orthorhombic PbNa2I4 [Imma, No. 74], Imma ordering, 62% unlike pairs
functional: PBEsol
heat of formation: -1.11 eV atom⁻¹

amorphous (ZrO2)0.83(SiO2)0.17
functional: r2SCAN+rVV10
remark: a learned potential made the glass
mass density: 5.00 g/cm3

hexagonal Mg6La2Si3 [P-62m, No. 189]
functional: r²SCAN
bulk modulus B: 57 GPa

orthorhombic Al3Ir2NiTi2Hf [Amm2, No. 38]
functional: r²SCAN
bulk modulus B: 180 GPa

orthorhombic Al2GaP3 [Imm2, No. 44], under 4 GPa
functional: PBEsol
frequency of the lowest Γ-point optical mode (negative values denote imaginary frequencies): 107.2 cm-1
isotropic average of the lattice thermal conductivity tensor at 300 K: 39.86 W/(m·K)
Tr(κL)/3 at 300 K with zero isotopic mass variance: 40.67 W/(m·K)

monoclinic YClBr2 [C2/m, No. 12], +2.25% (001) biaxial strain
functional: HSE06+D3
calculated lowest direct band-gap energy E_dir: 5.429 eV
strain energy: 3.804 meV/atom
mean in-plane normal stress in the tension-positive convention: 0.815 GPa

cubic AlZnYCa [F-43m, No. 216]
functional: r²SCAN
heat of formation: -0.32 eV atom⁻¹

orthorhombic Pd3Hf2Sc [Imma, No. 74]
functional: r²SCAN
Sc-site Vzz: -0.66 ×10²¹ V/m²
(Vxx − Vyy)/Vzz at the Sc site: 0.36
Sc quadrupolar coupling constant CQ (absolute value): 3.49 MHz
highest Sc NQR frequency: 0.739 MHz

triclinic Ag2Cu2O5Se [P-1, No. 2]
functional: r2SCAN+rVV10
mean atomic volume: 12.6 Å³ per atom

La3LuSe6 [Pnnm], on the r2SCAN+rVV10 structure
functional: DD-r2SCANH with spin-orbit coupling
calculated bandgap: 1.23 eV
measured: band gap 1.26 eV (powder, diffuse reflectance)

orthorhombic CuK2C2O6 [Fdd2, No. 43], under 3 GPa
functional: PBEsol
maximum local spin moment: 0.587 Bohr magnetons

ErPt2 [Fd-3m], (110) surface
functional: r²SCAN
γ_surf: 1.54 J m⁻²

ZnSb2O6 [P-31m]
functional: r²SCAN
slope of Eg versus pressure: 36.8 meV/GPa
calculated dE_g/d ln V: -4.90 eV
calculated volume deformation potential of the minimum direct band gap: -4.30 eV
bulk modulus: 133 GPa

Tl2Pb2O3 [C2/c]
functional: r²SCAN
energy above hull (E_hull): 24 meV/atom
E_coh per atom: 3.59 eV atom⁻¹
ρ: 9.12 g/cm3
ΔHf (incl. SOC): -0.876 eV atom⁻¹

In0.4375Al0.5625As0.0625P0.9375–GaAs heterointerface, pseudomorphic on GaAs(001)
functional: HSE06 + spin-orbit coupling
valence band step from GaAs to In0.4375Al0.5625As0.0625P0.9375: -0.728 eV
calculated energy gap of In0.4375Al0.5625As0.0625P0.9375: 2.147 eV
calculated energy gap of GaAs: 1.304 eV

orthorhombic In3ZnCa2 [Pmm2, No. 25]
functional: r²SCAN
450 nm reflectance: 50 %
550 nm reflectance: 62 %
633 nm reflectance: 69 %
650 nm reflectance: 70 %